What is the electron affinity of Co? It is 0.66 eV.

The electron affinity of Ni is 1.16 eV.

The measured electron affinity of Cu is 1.24 eV.

What is the electron affinity of Zn? It is zero or negative, since the atom doesn't bind an extra electron.